{"compound": "LaNa3S3", "space_group": "#221", "method": "r2SCAN+rVV10", "density [g/cm³]": 2.68, "cohesive energy [eV/atom]": 4.10}
{"compound": "LiBC", "space_group": "P63/mmc", "method": "PW91", "volume [Å³ per atom]": 8}
{"compound": "wurtzite ZnTe", "space_group": "P63mc", "method": "DFT (PBEsol)", "lowest optical phonon at the zone centre (negative if imaginary) [cm⁻¹]": 44.23, "mean lattice thermal conductivity at 300 K [W/(m K)]": 16.89, "lattice thermal conductivity across the c axis at 300 K [W/(m K)]": 16.77, "mean lattice thermal conductivity at 300 K with a single isotope of each element [W/(m K)]": 17.52, "expt.": "ZnTe (F-43m): thermal conductivity 0.18 W/(cm K) (300 K, lattice part); ZnTe (cubic, F-43m): thermal conductivity 0.18 W/(cm K) (300 K)"}
{"compound": "NiSi", "space_group": "#194", "system": "started as wurtzite", "method": "DFT (PBE)", "formation energy [eV per atom]": 0.0, "expt.": "NiSi (Pnma): formation enthalpy -85.772 kJ/mol"}
{"compound": "CaNaAs", "space_group": "#62", "method": "r2SCAN+rVV10", "bulk modulus [GPa]": 30}
{"compound": "RuWSi", "space_group": "#216", "method": "DFT (PBEsol)", "volume [Å³ per atom]": 16}
{"compound": "Na3SrNiGe", "space_group": "P4/nmm", "method": "DFT (r2SCAN)", "formation energy [eV per atom]": -0.3}
{"compound": "PdZr2H2", "space_group": "#139", "method": "PBEsol with the coupling to phonons", "Sommerfeld coefficient γ [mJ/(mol K²)]": 10.20}
{"compound": "WNiO4", "space_group": "#13", "method": "r2SCAN+rVV10", "formation energy [eV per atom]": -2.0, "expt.": "formation enthalpy -1128.4 kJ/mol (298 K)"}
{"compound": "GaCu2S2Br", "space_group": "#119", "method": "r2SCAN+rVV10", "volume [Å³ per atom]": 20}
{"compound": "Rb2I3Br3", "space_group": "Pmn21", "method": "G0W0 from r2SCAN (with r2SCAN's spin-orbit coupling added)", "calculated least direct gap by G0W0 with spin-orbit coupling [eV]": 3.68, "calculated excess of the least direct gap over the band gap by G0W0 with spin-orbit coupling [eV]": 0.00}
{"compound": "Li4AgH3", "space_group": "R-3m", "method": "vdW-DF3-opt2", "volume [Å³ per atom]": 10}
{"compound": "PdCoFe2", "space_group": "#123", "method": "DFT (PBE)", "lattice constant a [Å]": 2.742, "lattice constant c [Å]": 6.750, "density [g/cm³]": 9.062, "mean distance to the nearest neighbour [Å]": 2.516, "shortest distance between two atoms [Å]": 2.457}
{"compound": "Cs2SiF6", "space_group": "#225", "method": "r2SCAN+rVV10", "density [g/cm³]": 4.02, "energy above competing phases [meV/atom]": -83, "cohesive energy [eV/atom]": 4.77}
{"compound": "BaSrTi2O6", "space_group": "P4mm", "method": "WC", "volume [Å³ per atom]": 12}
{"compound": "rocksalt BaO", "method": "DFT (PBEsol)", "lattice constant a [Å]": 5.489, "density [g/cm³]": 6.157, "mean distance to the nearest neighbour [Å]": 2.745, "mean distance from O to its 6 nearest neighbours [Å]": 2.745, "expt.": "a = 5.53 Å (rock salt), density 5.992 g/cm³ (cubic, single crystal, 298 K)"}
{"compound": "GaIn2P2As", "space_group": "#119", "method": "DFT (PBEsol)", "formation energy [eV per atom]": -0.2}
{"compound": "Cr2NiS4", "space_group": "#12", "method": "DFT (r2SCAN)", "density [g/cm³]": 4.23}
{"compound": "NaZrS2", "space_group": "R-3m", "method": "DFT (r2SCAN)", "volume [Å³ per atom]": 20}
{"compound": "B1 HfC", "system": "-1.5% uniaxial strain along [001]", "method": "PET-OMAD-S (machine-learned potential)", "lowest optical phonon at the zone centre (negative if imaginary) [cm⁻¹]": 391.0}
{"compound": "WCaO4", "space_group": "#88", "method": "PET-OMAD-S (machine-learned potential)", "shear modulus (Hill average) [GPa]": 28.38, "Young's modulus (Hill average) [GPa]": 76.33, "elastic constant C11 [GPa]": 143.0, "elastic constant C12 [GPa]": 69.64, "elastic constant C13 [GPa]": 47.53, "elastic constant C33 [GPa]": 127.9, "expt.": "shear modulus 37 GPa, Young's modulus 96 GPa, C11 146 GPa (tetragonal, single crystal, 298 K), C12 65.9 GPa (4.2 K, ultrasound velocities), C13 39.2 GPa (tetragonal, single crystal, 298 K), C33 128 GPa (single crystal, 293 K)"}
{"compound": "AlBP2", "space_group": "P-4m2", "system": "-2% uniaxial strain along [100]", "method": "PBE+D3", "volume [Å³ per atom]": 16}
{"compound": "Cs2CrCl6", "space_group": "Fm-3m", "method": "r2SCAN+U+rVV10", "largest atomic moment [μB]": 2.06, "magnetisation [T]": 0.09, "lead of parallel spins over the best other order [meV per magnetic atom]": 1}
{"compound": "WGe2", "space_group": "I4/mmm", "method": "DFT (PBEsol)", "density of states within about 0.4 eV of the Fermi level [states/eV per atom]": 0.258}